First-principles data

- niobium carbide (Nb7C2) [C2/m]: r2SCAN ΔEf -0.3 eV per atom
- O4PTm [I41/amd]: LAK ΔEf -3.3 eV per atom; vs experiment: formation enthalpy = -1965 kJ/mol (powder, 298.15 K, oxide-melt solution calorimetry)
- intermetallic Nb2Mn [I4/mmm]: r2SCAN ΔEf 0.1 eV per atom
- BaMgPSbSr [Cmc21]: r²SCAN+rVV10 ΔEf -1.2 eV per atom
- BBr3O7Pb7 [C2/c]: HSEsol ΔEf -1.3 eV per atom
- intermetallic Ca4ZnCu5Sn2 [Amm2]: PET-OMAD-S (machine-learned potential) ΔEf -0.3 eV per atom
- U2ZrSe6 [C2/m]: r²SCAN+rVV10 ΔEf -1.5 eV per atom
- molybdenum iridium silicide (MoIrSi) [P-62m]: RPA@r²SCAN ΔEf -0.5 eV per atom
- NiCu2Zn6 [P-3m1]: r2SCAN ΔEf -0.1 eV per atom
- CePaN2Se [I4mm]: r2SCAN ΔEf -2.0 eV per atom
- cesium copper palladium fluoride (CsCuPdF5) [Imma]: r²SCAN+U ΔEf -2.0 eV per atom
- manganese cobalt silicide (Mn2CoSi3) [P21]: r2SCAN ΔEf -0.4 eV per atom
- Al3As5In4N2 [R3m]: PET-MAD-S 1.6 (machine-learned potential) ΔEf -0.3 eV per atom
- intermetallic Ti6CoNi [P-6m2]: PBEsol ΔEf 0.0 eV per atom
- intermetallic NiPd8Ga2 [C2/m]: r2SCAN ΔEf -0.3 eV per atom
- intermetallic RhCdAuZn3 [I4/mmm]: PET-OMat-S (machine-learned potential) ΔEf -0.2 eV per atom
- BSe2 [P21/c]: r²SCAN+rVV10 ΔEf -0.2 eV per atom
- potassium manganese selenide (K2MnSe2) [Ibam]: r²SCAN+rVV10 ΔEf -1.3 eV per atom
- magnesium zinc germanide (MgZnGe) [F-43m]: PET-OMAD-S (machine-learned potential) ΔEf -0.1 eV per atom
- potassium magnesium aluminum phosphide (KMgAl2P3) [P63mc]: HSE06 ΔEf -0.7 eV per atom
- GaO3Sb [Pnma]: PBEsol ΔEf -1.5 eV per atom
- yttrium niobium sulfide (YNb3S6) [P63/mcm]: r2SCAN ΔEf -1.6 eV per atom
- CsNa2S3SbSe [Cm]: SOGGA11 (remark: doubtful: it includes the strain energy of another functional's geometry) ΔEf -0.6 eV per atom
- intermetallic HfZnIn [P-6m2]: r2SCAN ΔEf -0.2 eV per atom
- BGa2P3 [P3m1]: revTPSS (remark: doubtful: it includes the strain energy of another functional's geometry) ΔEf -0.2 eV per atom
- Ge2Na2S6Zn [Cc]: MS2 ΔEf -0.8 eV per atom
- intermetallic HfMnRuRh [F-43m]: LDA ΔEf -0.3 eV per atom
- S2Se2SnZr [P-3m1]: BEEF-vdW ΔEf -0.9 eV per atom
- Hf6RuTe2 [P-62m]: r2SCAN ΔEf -0.5 eV per atom
- Zr4Co4AlSn [C2/m]: vdW-DF-cx (remark: doubtful: it includes the strain energy of another functional's geometry) ΔEf -0.5 eV per atom
- Ga2GeIr4SiSr4 [I4mm]: PET-OMAD-S (machine-learned potential) ΔEf -0.6 eV per atom
- magnesium manganese fluoride (Mg2MnF6) [P42/mnm]: r²SCAN+rVV10 ΔEf -3.5 eV per atom